DFT results

Crystal, Symmetry, System, measured, Method, Cell volume per atom [Å3/atom]
3C-SiC, F-43m, -1.2% uniaxial strain along [110], unstrained SiC (F-43m): volume = 10.35 Å³/atom (diffraction), PBEsol, 10.3
PtSc₃TeI₂, R3m, -, -, r2SCAN+rVV10, 27.1
Li3Mo2Al5, P4/mmm, -, -, PBE, 15.3
AgScSe₂, R3̄m, -, -, r2SCAN+rVV10, 21.7